monoclinic C32H24N2O8Rh2 (No. 12) / r²SCAN+rVV10 / energy above hull: 210 meV/atom / cohesive energy: 5.32 eV/atom / density: 1.63 g/cm³
tetragonal V-Fe-Pd compound VFePd2 (No. 123) / r2SCAN / nearest neighbours (Fe–Pd): 2.70 Å / nearest neighbours (V–Pd): 2.70 Å
hexagonal Y-Rh-In compound Y3RhIn5 (No. 189) / r2SCAN / interband ε2 (3 eV): 16 / interband ε2 (5 eV): 7.8
Pt3InB (R-3m) / r2SCAN / reflectance (450 nm): 56 % / reflectance (550 nm): 53 % / reflectance (633 nm): 54 % / reflectance (650 nm): 55 %
monoclinic thallium uranium neptunium telluride (Tl3U2NpTe6) (No. 12) / r²SCAN+rVV10 / electron density of states mass: 1.9 m_e / effective density of conduction states at 300 K: 6.6e+19 per cm³ / distance to the next conduction band of its spin: 0.11 eV / hole mass: 0.71 m_e / hole density of states mass: 2.5 m_e / effective density of valence states at 300 K: 9.8e+19 per cm³
hexagonal scandium platinum aluminum germanide (Sc3PtAl3Ge2) (No. 189) / r2SCAN / quadrupole coupling size (Al): 6.23 MHz / highest NQR line (Al): 1.79 MHz / field gradient Vzz (Ge): -6.85 ×10²¹ V/m² / field gradient's asymmetry (Ge): 0.00 / quadrupole coupling size (Ge): 32.5 MHz / highest NQR line (Ge): 5.41 MHz
Cs2Pt(SeO3)2 (C2/m) / HSE06 / computed least direct gap: 3.40 eV / computed band gap with spin-orbit coupling: 3.28 eV / computed least direct gap with spin-orbit coupling: 3.30 eV
orthorhombic manganese aluminum boride (Mn3AlB4) (No. 47) / PBEsol+DMFT / largest lasting moment of a d shell in the paramagnet: 1.365 μB / largest instantaneous moment of a d shell: 2.210 μB
half-Heusler HfCoSb (No. 216) / vdW-DF2 / volume: 20.0 Å³ per atom
yavapaiite-type BaMo(PO4)2 / r²SCAN+U / largest spin moment within a sphere: 1.10 μB [measured: ordered moment 1.42 μB (for Mo, with a calculated covalent form factor, at 1.5 K, by neutron diffraction, on a powder)]
orthorhombic Sc-Ni-Pd-Ga compound Sc2NiPdGa4 (No. 38) / r2SCAN / unscreened plasma energy of free electrons: 4.10 eV / least unscreened plasma energy over polarisations: 3.43 eV / lowest plasmon: 14.39 eV / plasmonic quality −ε1/ε2 at 633 nm: 0.05 / sunlight absorbed by an opaque piece: 44 % / daylight through a 10 nm film: 25 %
orthorhombic calcium rhodium oxide (CaRh2O4) (No. 62) / r2SCAN / electron mass (along a): 1.1 m_e / electron mass (along c): 1.1 m_e / electron mass (along b): 1.3 m_e